First-principles data

At the PBEsol+DMFT level, hexagonal Ti4CuInN2 in P-6m2 shows an electronic heat capacity coefficient of 14.384 mJ/(mol K²).
At the r2SCAN+U level, SrCu3Rh4O12 in Im-3 shows an energy above the hull (EAH) of 17 meV per atom, a DOS at EF of 0.36 per eV per atom, a band-structure Sommerfeld coefficient γ_band of 17.0 mJ/(mol K²) and a ρ of 7.05 g/cm3.
At the PBEsol+DMFT level, monoclinic WV2N in C2/m shows an electronic heat capacity coefficient of 8.788 mJ/(mol K²).
According to r2SCAN, orthorhombic V5Fe6Zn in Immm has an energy above the hull (EAH) of 83 meV per atom, an E_coh per atom of 4.44 eV per atom, a DOS at EF of 0.88 per eV per atom, a band-structure Sommerfeld coefficient γ_band of 25.0 mJ/(mol K²) and a ρ of 7.15 g/cm3.
As measured, CoTe2 (Pnnm) has a heat capacity of 75.24 J/(mol K) (298.15 K, adiabatic-shield calorimetry) and a standard entropy of 114.5 J/(mol K) (298.15 K, adiabatic-shield calorimetry from 5 K). At the PBEsol level, orthorhombic CoTe2 in Pnnm shows a lowest zone-center optical phonon frequency (negative if imaginary) of 93.17 cm-1, an isotropically averaged linear thermal expansion coefficient (TEC) at 300 K of 9.416 ppm/°C, a Grüneisen parameter at 300 K of 1.488, a Cp (300 K) of 73.98 J/(mol K) and a 298.15 K entropy of 108.03 J/(mol K).
At the r2SCAN level, orthorhombic Sc5As2Se in Pnma shows an energy above the hull (EAH) of 32 meV per atom, an E_coh per atom of 4.82 eV per atom, a DOS at EF of 0.65 per eV per atom, a band-structure Sommerfeld coefficient γ_band of 12.16 mJ/(mol K²) and a ρ of 4.80 g/cm3.
At the PET-OMAD-S (machine-learned potential) level, monoclinic ordered Sc0.25Ga0.25Al0.5N in Cm shows a lowest zone-center optical phonon frequency (negative if imaginary) of 171.5 cm-1, an isotropically averaged linear thermal expansion coefficient (TEC) at 300 K of 3.280 ppm/°C, a Grüneisen parameter at 300 K of 0.703, a Cp (300 K) of 34.20 J/(mol K) and a 298.15 K entropy of 28.16 J/(mol K).
According to PBEsol+DMFT, the (110) surface of Hf2CrIn in P4/mmm (4.6 Å film) has an electronic heat capacity coefficient of 10.780 mJ/(mol K²).
According to r2SCAN, orthorhombic Na2PbO2 in Pbcn has a CV at 50 K of 30.5 J/(mol K), a CV at 100 K of 60.5 J/(mol K), a CV at 200 K of 95.5 J/(mol K), a CV at 298 K of 109.0 J/(mol K), a CV at 600 K of 120.5 J/(mol K) and a CV at 1000 K of 123.0 J/(mol K).
At the r2SCAN+U level, monoclinic Y2FeCrO6 in P2_1/c shows a CV at 50 K of 21 J/(mol K), a CV at 100 K of 70 J/(mol K), a CV at 200 K of 151 J/(mol K), a CV at 298 K of 193 J/(mol K), a CV at 600 K of 233 J/(mol K) and a CV at 1000 K of 243 J/(mol K).
At the PBEsol level, cubic ordered Mg0.75Cd0.25Se in P-43m shows an isotropically averaged linear thermal expansion coefficient (TEC) at 300 K of 4.376 ppm/°C, a Grüneisen parameter at 300 K of 0.444, a Cp (300 K) of 46.60 J/(mol K) and a 298.15 K entropy of 71.26 J/(mol K).
At the r2SCAN level, double perovskite Nd2MgTiO6 shows a CV at 50 K of 28 J/(mol K), a CV at 100 K of 75 J/(mol K), a CV at 200 K of 154 J/(mol K), a CV at 298 K of 195 J/(mol K), a CV at 600 K of 233 J/(mol K) and a CV at 1000 K of 243 J/(mol K).